Calculated properties

At the PET-OMAD-S (machine-learned potential) level, half-Heusler MgNiSb shows a lowest Γ-point phonon frequency excluding acoustic modes (imaginary reported as negative) of 181.6 cm⁻¹, a linear CTE α_avg (300 K) of 13.76 ppm/°C, a Grüneisen constant γ at 300 K of 1.706, a C_p at 300 K of 71.37 J/(mol K) and an entropy at 298.15 K of 94.41 J/(mol K).

According to PET-OMAD-S (machine-learned potential), calcium copper silicide (CaCu2Si2) (I4/mmm, tetragonal) has a lowest Γ-point phonon frequency excluding acoustic modes (imaginary reported as negative) of 120.6 cm⁻¹, a linear CTE α_avg (300 K) of 14.41 ppm/°C, a Grüneisen constant γ at 300 K of 1.736, a C_p at 300 K of 115.15 J/(mol K) and an entropy at 298.15 K of 139.55 J/(mol K).

At the DFT-PBEsol level, LiPtIn2 intermetallic (Fm-3m, cubic) shows a lowest Γ-point phonon frequency excluding acoustic modes (imaginary reported as negative) of 112.9 cm⁻¹, a linear CTE α_avg (300 K) of 16.22 ppm/°C, a Grüneisen constant γ at 300 K of 2.126, a C_p at 300 K of 97.48 J/(mol K) and an entropy at 298.15 K of 154.12 J/(mol K).

According to PET-OMAD-S (machine-learned potential), B2InN3 (P3m1, trigonal) has a lowest Γ-point phonon frequency excluding acoustic modes (imaginary reported as negative) of 149.3 cm⁻¹, a linear CTE α_avg (300 K) of 5.799 ppm/°C, a basal-plane linear expansion coefficient α_⊥ at 300 K of 8.316 ppm/°C, a linear thermal expansion coefficient parallel to the c axis at 300 K of 0.764 ppm/°C, a Grüneisen constant γ at 300 K of 1.358 and a C_p at 300 K of 87.48 J/(mol K).

In experiments on LaPb3 (Pm-3m) at ambient pressure, the linear thermal expansion coefficient is 17.7 10⁻⁶/K (298 K, thermal expansion measured between 77 and 900 K). According to PET-OMAD-S (machine-learned potential), LaPb3 (Pm-3m) (at 8 GPa) has a lowest Γ-point phonon frequency excluding acoustic modes (imaginary reported as negative) of 70.59 cm⁻¹, a linear CTE α_avg (300 K) of 13.23 ppm/°C, a Grüneisen constant γ at 300 K of 2.116, a C_p at 300 K of 100.88 J/(mol K) and an entropy at 298.15 K of 202.32 J/(mol K).

According to DFT-PBEsol, ordered Ga0.75Al0.25P (P-4m2, tetragonal) has a lowest Γ-point phonon frequency excluding acoustic modes (imaginary reported as negative) of 84.57 cm⁻¹, a linear CTE α_avg (300 K) of 4.486 ppm/°C, a Grüneisen constant γ at 300 K of 0.647, a C_p at 300 K of 43.16 J/(mol K) and an entropy at 298.15 K of 49.98 J/(mol K).

In the lab, F2Sr (Fm-3m) at ambient pressure shows a linear thermal expansion coefficient of 19 10⁻⁶/K (295 K), a Grüneisen parameter of 1.62 (298 K, from thermal expansion, thermal and elastic data), a heat capacity of 69.9 J/(mol K) (polycrystal, cast) and a standard entropy of 82.1 J/(mol K) (298 K). According to DFT-PBEsol, cubic F2Sr (at 12 GPa) has a lowest Γ-point phonon frequency excluding acoustic modes (imaginary reported as negative) of 285.0 cm⁻¹, a linear CTE α_avg (300 K) of 9.121 ppm/°C, a Grüneisen constant γ at 300 K of 1.344, a C_p at 300 K of 65.70 J/(mol K) and an entropy at 298.15 K of 70.20 J/(mol K).

Measurements on B2Ta (P6/mmm) find a linear thermal expansion coefficient of 8.4 10⁻⁶/K (293 to 1923 K), a linear thermal expansion coefficient of 5.85 10⁻⁶/K (polycrystal, in the basal plane, 298 to 1023 K, high-temperature X-ray diffraction), a linear thermal expansion coefficient of 7.14 10⁻⁶/K (polycrystal, along c, 298 to 1023 K, high-temperature X-ray diffraction) and a heat capacity of 48.12 J/(mol K) (298.15 K). According to PET-OMAD-S (machine-learned potential), AlB2-type B2Ta (P6/mmm, hexagonal) has a lowest Γ-point phonon frequency excluding acoustic modes (imaginary reported as negative) of 388.9 cm⁻¹, a linear CTE α_avg (300 K) of 8.448 ppm/°C, a basal-plane linear expansion coefficient α_⊥ at 300 K of -3.710 ppm/°C, a linear thermal expansion coefficient parallel to the c axis at 300 K of 32.77 ppm/°C, a Grüneisen constant γ at 300 K of 2.196 and a C_p at 300 K of 51.12 J/(mol K).

At the PET-OMAD-S (machine-learned potential) level, CaCd2Sb2 (P-3m1) shows a lowest Γ-point phonon frequency excluding acoustic modes (imaginary reported as negative) of 44.82 cm⁻¹, a linear CTE α_avg (300 K) of 19.22 ppm/°C, a basal-plane linear expansion coefficient α_⊥ at 300 K of 19.33 ppm/°C, a linear thermal expansion coefficient parallel to the c axis at 300 K of 19.00 ppm/°C, a Grüneisen constant γ at 300 K of 1.703 and a C_p at 300 K of 125.30 J/(mol K).

At the DFT-PBEsol level, Sr2Pb (Pnma) shows a lowest Γ-point phonon frequency excluding acoustic modes (imaginary reported as negative) of 39.84 cm⁻¹, a linear CTE α_avg (300 K) of 16.77 ppm/°C, a Grüneisen constant γ at 300 K of 1.034, a C_p at 300 K of 74.94 J/(mol K) and an entropy at 298.15 K of 152.55 J/(mol K).

Experimentally, AuCu (phase not stated) has a heat capacity of 11.9 cal/(mol K) (298.15 K) and a standard entropy of 19.1 cal/(mol K) (298.15 K). Experimentally, AuCu (ordered, face-centred tetragonal, P4/mmm) has a linear thermal expansion coefficient of 13.3 10⁻⁶/K (293 K). According to DFT-PBEsol, L10 AuCu (P4/mmm, tetragonal) has a lowest Γ-point phonon frequency excluding acoustic modes (imaginary reported as negative) of 152.2 cm⁻¹, a linear CTE α_avg (300 K) of 14.10 ppm/°C, a Grüneisen constant γ at 300 K of 2.539, a C_p at 300 K of 50.16 J/(mol K) and an entropy at 298.15 K of 80.52 J/(mol K).

At the DFT-PBEsol level, fluorite-type LuH2 (Fm-3m) shows a lowest Γ-point phonon frequency excluding acoustic modes (imaginary reported as negative) of 1001 cm⁻¹, a linear CTE α_avg (300 K) of 5.856 ppm/°C, a Grüneisen constant γ at 300 K of 0.992, a C_p at 300 K of 32.28 J/(mol K) and an entropy at 298.15 K of 44.28 J/(mol K).